* Nb2Ga3 [Fdd2]: r2SCAN meta-GGA magnetic moment 0.00 μB per atom
* Sc4HfN4 [R-3m], point defect S_i: r2SCAN meta-GGA binding energy Eb of one inserted S atom 3.97 eV, ΔV_rel(S_i) 12.2 Å^3, net cell magnetic moment change ΔM for one added S atom 0.00 μ_B
* Nb2TiVO8 [Cmmm]: PET-OMat-S (machine-learned potential) bulk modulus 189 GPa
* zinc selenogallate [Fd-3m], under uniaxial strain of -4.5% in the [110] direction: r2SCAN meta-GGA calculated smallest valence-to-conduction band gap at the same k-point 0.808 eV [measured: unstrained ZnGa2Se4 (defective stannite, I-42m): band gap 2.44 eV (single crystal, 0 K, temperature-dependent optical absorption)]